With r2SCAN, harmonic, we obtain for Ruddlesden-Popper Ba<sub>2</sub>ZrO<sub>4</sub> an upper bound over lower bound of the lowest forbidden phonon frequency range (DFT-r2SCAN, 1 if there is none) of 1.06, a phonon zero-point energy computed with the r2SCAN functional of 46.8 meV atom⁻¹ and a r2SCAN vibrational entropy at 298 K of 196.0 J/(mol K).
With PBEsol+DMFT, we obtain for Hf<sub>2</sub>Co<sub>3</sub>Fe (space group R-3m, no. 166) a Sommerfeld coefficient of 39.696 mJ/(mol K²).
With r2SCAN+rVV10, we obtain for EuY<sub>2</sub>Se<sub>3</sub> (space group P-3m1, no. 164) an energy above the ground-state hull of 0.0 meV atom⁻¹, a cohesive energy per atom of 5.36 eV/atom, a N(E<sub>F</sub>) of 0.38 per eV per atom, a γ<sub>band</sub> of 5.40 mJ/(mol K²) and a density of 6.31 g/cm³.
With PBEsol+DMFT, we obtain for Fe<sub>9</sub>Zn<sub>2</sub>Cd (space group Cmmm, no. 65) a Sommerfeld coefficient of 148.8 mJ/(mol K²).
With r²SCAN, we obtain for CuAl (space group C2/m, no. 12) a C<sub>V</sub> at 50 K of 9.8 J/(mol K), a C<sub>V</sub> at 100 K of 26.2 J/(mol K), a C<sub>V</sub> at 200 K of 40.8 J/(mol K), a C<sub>V</sub> at 298 K of 45.4 J/(mol K), a C<sub>V</sub> at 600 K of 48.6 J/(mol K) and a C<sub>V</sub> at 1000 K of 49.4 J/(mol K).
Calculations on SrCo<sub>2</sub>Al<sub>9</sub> (space group I4<sub>1</sub>/amd, no. 141) with r²SCAN yield an energy above the ground-state hull of 89 meV atom⁻¹, a cohesive energy per atom of 3.94 eV/atom, a N(E<sub>F</sub>) of 0.45 per eV per atom, a γ<sub>band</sub> of 12.6 mJ/(mol K²) and a density of 3.86 g/cm³. Experimentally, SrCo2Al9 (P6/mmm) has a density of 3.49 g/cm³ (single crystal, measured density). Experimentally, SrCo2Al9 (P6/mmm) has a Sommerfeld coefficient of 4.99 mJ/(mol K²) (at low temperatures, from the heat capacity, on single crystals).
Calculations on MnPd<sub>4</sub>Ag<sub>3</sub> (space group I4/mmm, no. 139) with r²SCAN yield an energy above the ground-state hull of 29 meV atom⁻¹, a cohesive energy per atom of 3.72 eV/atom, a N(E<sub>F</sub>) of 0.32 per eV per atom, a γ<sub>band</sub> of 5.92 mJ/(mol K²) and a density of 10.59 g/cm³.
Calculations on SrGaBi2 (space group P4/nmm) with r2SCAN+rVV10 yield an energy above the ground-state hull of 90 meV atom⁻¹, a cohesive energy per atom of 2.99 eV/atom, a N(E<sub>F</sub>) of 0.31 per eV per atom, a γ<sub>band</sub> of 2.92 mJ/(mol K²), a density of 7.89 g/cm³ and a formation energy per atom including spin-orbit coupling of -0.457 eV/atom.
With r²SCAN, we obtain for Zr4AgN2 (space group Cmcm) an energy above the ground-state hull of 32 meV atom⁻¹, a cohesive energy per atom of 6.19 eV/atom, a N(E<sub>F</sub>) of 0.35 per eV per atom, a γ<sub>band</sub> of 5.74 mJ/(mol K²) and a density of 7.40 g/cm³.
Calculations on Ti<sub>3</sub>Ni<sub>5</sub> (space group P4/mmm, no. 123) with r²SCAN yield an energy above the ground-state hull of 31 meV atom⁻¹, a cohesive energy per atom of 5.07 eV/atom, a N(E<sub>F</sub>) of 0.55 per eV per atom, a γ<sub>band</sub> of 10.48 mJ/(mol K²) and a density of 7.28 g/cm³.
With PBEsol+DMFT, we obtain for Ni<sub>2</sub>CoPb (space group F-43m, no. 216) a Sommerfeld coefficient of 11.016 mJ/(mol K²).
With PBEsol+DMFT, we obtain for NbCo<sub>2</sub>Sb (space group Fm-3m, no. 225) a Sommerfeld coefficient of 21.492 mJ/(mol K²).
With r²SCAN, we obtain for Fe<sub>4</sub>CoAl<sub>2</sub> (space group R-3m, no. 166) an energy above the ground-state hull of 54 meV atom⁻¹, a cohesive energy per atom of 4.58 eV/atom, a N(E<sub>F</sub>) of 0.53 per eV per atom, a γ<sub>band</sub> of 8.75 mJ/(mol K²) and a density of 6.66 g/cm³.
Calculations on MgAu<sub>2</sub>Al (space group P4/mmm, no. 123) with r²SCAN yield a lowest optical phonon frequency at Γ (imaginary shown as negative) of 34.81 cm^-1, a linear CTE α<sub>avg</sub> (300 K) of 20.73 ×10⁻⁶ K⁻¹, a mean Gruneisen parameter ⟨γ⟩ (300 K) of 3.040, a C<sub>p</sub> at 300 K of 100.68 J/(mol K) and an entropy S at T = 298.15 K of 166.92 J/(mol K).
Calculations on MnNi3Ge2 (space group P63/mmc) with r2SCAN, harmonic, at constant volume yield a harmonic phonon specific heat C<sub>ph</sub> at 298 K using the r2SCAN functional of 140.4 J/(mol K).
With r²SCAN, we obtain for Ba<sub>3</sub>Zn<sub>3</sub>Ga<sub>2</sub> (space group Cmcm, no. 63) an energy above the ground-state hull of 41 meV atom⁻¹, a cohesive energy per atom of 2.35 eV/atom, a N(E<sub>F</sub>) of 0.63 per eV per atom, a γ<sub>band</sub> of 11.84 mJ/(mol K²) and a density of 5.34 g/cm³.
With r²SCAN, we obtain for MgNb<sub>2</sub>C (space group P6<sub>3</sub>/mmc, no. 194) an energy above the ground-state hull of 98 meV atom⁻¹, a cohesive energy per atom of 5.89 eV/atom, a N(E<sub>F</sub>) of 0.33 per eV per atom, a γ<sub>band</sub> of 3.16 mJ/(mol K²) and a density of 5.76 g/cm³.
Calculations on Gd<sub>3</sub>Ni<sub>8</sub>Al (space group P6<sub>3</sub>/mmc, no. 194) with r²SCAN yield an energy above the ground-state hull of 49 meV atom⁻¹, a cohesive energy per atom of 4.76 eV/atom, a N(E<sub>F</sub>) of 0.77 per eV per atom, a γ<sub>band</sub> of 21.7 mJ/(mol K²) and a density of 9.12 g/cm³.
With PET-OMAD-S (machine-learned potential), we obtain for Te (space group P3<sub>1</sub>21, no. 152) a lowest optical phonon frequency at Γ (imaginary shown as negative) of 79.01 cm^-1, a linear CTE α<sub>avg</sub> (300 K) of -4.067 ×10⁻⁶ K⁻¹, a CTE perpendicular to c at 300 K of 9.111 ×10⁻⁶ K⁻¹, a linear thermal expansivity along c at 300 K of -30.42 ×10⁻⁶ K⁻¹, a mean Gruneisen parameter ⟨γ⟩ (300 K) of -0.281 and a C<sub>p</sub> at 300 K of 24.55 J/(mol K). When Te (P3121) is measured, the linear thermal expansion coefficient is 16.75 10⁻⁶/K (313 K, cast), the linear thermal expansion coefficient is 27.2 10⁻⁶/K (trigonal, single crystal, in the basal plane, 293 to 373 K), the linear thermal expansion coefficient is -1.6 10⁻⁶/K (A8, along c), the Grüneisen parameter is 1.44 (from thermal expansion, bulk modulus and heat capacity) and the heat capacity is 25.6 J/(mol K) (γ-Se type).
With r²SCAN, we obtain for YAu<sub>2</sub> (space group Cmcm, no. 63) an energy above the ground-state hull of 77 meV atom⁻¹, a cohesive energy per atom of 4.50 eV/atom, a N(E<sub>F</sub>) of 0.51 per eV per atom, a γ<sub>band</sub> of 3.63 mJ/(mol K²), a density of 12.57 g/cm³ and a formation energy per atom including spin-orbit coupling of -0.862 eV/atom. Experiment gives YAu2 (I4/mmm) a formation enthalpy of -253.8 kJ/mol (high-temperature direct synthesis calorimetry).
With r²SCAN, we obtain for B2 RhGa (space group Pm-3m, no. 221) an energy above the ground-state hull of 0.0 meV atom⁻¹, a cohesive energy per atom of 4.87 eV/atom, a N(E<sub>F</sub>) of 0.30 per eV per atom, a γ<sub>band</sub> of 1.40 mJ/(mol K²) and a density of 10.59 g/cm³.
With r²SCAN, we obtain for Ag<sub>3</sub>O (space group P-31m, no. 162) a C<sub>V</sub> at 50 K of 39.2 J/(mol K), a C<sub>V</sub> at 100 K of 67.2 J/(mol K), a C<sub>V</sub> at 200 K of 87.2 J/(mol K), a C<sub>V</sub> at 298 K of 93.6 J/(mol K), a C<sub>V</sub> at 600 K of 98.0 J/(mol K) and a C<sub>V</sub> at 1000 K of 99.2 J/(mol K).
With r²SCAN, we obtain for BaNi<sub>2</sub>Bi<sub>2</sub> (space group C2/m, no. 12) an energy above the ground-state hull of 104 meV atom⁻¹, a cohesive energy per atom of 3.56 eV/atom, a N(E<sub>F</sub>) of 0.73 per eV per atom, a γ<sub>band</sub> of 8.60 mJ/(mol K²), a density of 9.05 g/cm³ and a formation energy per atom including spin-orbit coupling of -0.344 eV/atom.
Calculations on HfFe4B (space group P6/mmm) with r²SCAN yield an energy above the ground-state hull of 155 meV atom⁻¹, a cohesive energy per atom of 5.38 eV/atom, a N(E<sub>F</sub>) of 0.49 per eV per atom, a γ<sub>band</sub> of 6.96 mJ/(mol K²), a density of 9.44 g/cm³ and a formation energy per atom including spin-orbit coupling of -0.179 eV/atom.
Calculations on YVO4 (space group I41/amd) with r²SCAN yield a linear CTE α<sub>avg</sub> (300 K) of 3.814 ×10⁻⁶ K⁻¹, a mean Gruneisen parameter ⟨γ⟩ (300 K) of 0.691, a C<sub>p</sub> at 300 K of 110.76 J/(mol K) and an entropy S at T = 298.15 K of 113.04 J/(mol K). In experiments on it, the linear thermal expansion coefficient is 7.3 10⁻⁶/K and the heat capacity is 104 J/(mol K) (single crystal, 300 K).
Calculations on Mn<sub>3</sub>Si (space group Pm-3n, no. 223) with PBEsol+DMFT yield a Sommerfeld coefficient of 48.68 mJ/(mol K²). In experiments on Mn3Si (Fm-3m), the Sommerfeld coefficient is 68.8 mJ/(mol K²) (roughly, at low temperatures, from the heat capacity, on a polycrystal).
With PBEsol+DMFT, we obtain for YSc<sub>2</sub>Ni<sub>3</sub> (space group P4/mmm, no. 123) a Sommerfeld coefficient of 10.746 mJ/(mol K²).
With r²SCAN, we obtain for Ni<sub>5</sub>Ga (space group Cmmm, no. 65) an energy above the ground-state hull of 17 meV atom⁻¹, a cohesive energy per atom of 4.52 eV/atom, a N(E<sub>F</sub>) of 0.74 per eV per atom, a γ<sub>band</sub> of 10.44 mJ/(mol K²) and a density of 9.24 g/cm³.
Calculations on La4Ag2Au3 (space group C2/m) with r²SCAN yield an energy above the ground-state hull of 98 meV atom⁻¹, a cohesive energy per atom of 4.13 eV/atom, a N(E<sub>F</sub>) of 0.83 per eV per atom, a γ<sub>band</sub> of 17.64 mJ/(mol K²), a density of 9.56 g/cm³ and a formation energy per atom including spin-orbit coupling of -0.619 eV/atom.
Calculations on La2Al2Ge2C (space group C2/m) with r²SCAN yield an energy above the ground-state hull of 50 meV atom⁻¹, a cohesive energy per atom of 4.98 eV/atom, a N(E<sub>F</sub>) of 0.10 per eV per atom, a γ<sub>band</sub> of 1.68 mJ/(mol K²) and a density of 5.57 g/cm³.
With r²SCAN, we obtain for MgMn<sub>3</sub>Pt<sub>12</sub> (space group P4/mmm, no. 123) an energy above the ground-state hull of 0.0 meV atom⁻¹, a cohesive energy per atom of 5.52 eV/atom, a N(E<sub>F</sub>) of 0.75 per eV per atom, a γ<sub>band</sub> of 28.3 mJ/(mol K²), a density of 17.52 g/cm³ and a formation energy per atom including spin-orbit coupling of -0.519 eV/atom.
With r2SCAN+rVV10, harmonic, at constant volume, we obtain for CsTlAg<sub>2</sub>I<sub>4</sub> (space group P4/mcc, no. 124) (element: Ag) a harmonic phonon specific heat C<sub>ph</sub> at 298 K using the r2SCAN functional of 197.6 J/(mol K).